Computed values

1. RhAs in Pnma: r2SCAN average linear TEC at T = 100 K 7.8 ppm/°C, average linear TEC at T = 200 K 10.5 ppm/°C, average linear TEC at T = 300 K 11.2 ppm/°C, average linear TEC at T = 400 K 11.5 ppm/°C, average linear TEC at T = 500 K 11.7 ppm/°C, average linear TEC at T = 700 K 11.8 ppm/°C
2. Co2(SO4)3 in Pbcn: r2SCAN+U electron DOS mass mde 10 m₀, effective conduction band density of states (300 K) 7.9e+20 cm⁻³, energy separation to the next conduction band of the same spin 0.00 eV, effective mass (holes) 6.3 m₀, mh* (DOS) 4.6 m₀, effective density of states at the valence band edge at 300 K 2.5e+20 cm⁻³
3. kullerudite (NiSe2), for T = 600 K: r2SCAN κph 5.0 W/(m K), monoisotopic lattice thermal conductivity 5.2 W/(m K), κL at 100 nm grain size 4.0 W/(m K), lattice thermal diffusivity 2.3 mm²/s, CV/V 2.19 MJ/(m³ K), specific-heat-weighted anharmonic phonon linewidth in percent of frequency 2.2
4. Ba2(O2)F2 in C2/m: r2SCAN electron Fröhlich parameter αe 5.35, polaron binding energy E_pol (electron) 245 meV, hole Fröhlich coupling constant 13.0, average LO phonon energy 42 meV
5. LiTaO3 in Cmmm: PBEsol average volume per atom 12.8 Å^3/atom; vs measured: LiTaO3 (R3c): volume = 10.56 Å³/atom (diffraction)
6. epsilon-InSe in P-6m2, [11-20] axis strained uniaxially by +0.5%: rVV10 (remark: without LO-TO splitting) highest Γ-point phonon frequency 211 cm-1; vs measured: unstrained InSe (P-6m2): highest zone-centre phonon = 226 cm⁻¹ (Raman scattering)
7. Mg3ZnInGa7Te16 in P-4: HSE06 calculated band gap 1.96 eV
8. InGa2AsSb2 in I-4m2: PBE0-1/3 calculated lowest direct bandgap 1.358 eV
9. ErIn(BO3)2 in R-3: r2SCAN mass per unit volume 6.04 g/cm^3, formation energy ΔEcp relative to the most competing phases 16 meV/atom
10. SrSnSe2 in Cm: r2SCAN hole effective mass (harmonic mean over directions) 0.157 m₀
11. Fe2V4O13 in P21/c: HSE06 calculated band gap 3.59 eV
12. SrScRh6B4 in Pmmm: r2SCAN average QTAIM charge of Sr 1.32 e, average QTAIM charge of Sc 1.57 e, average QTAIM charge of Rh -0.45 e, average QTAIM charge of B -0.05 e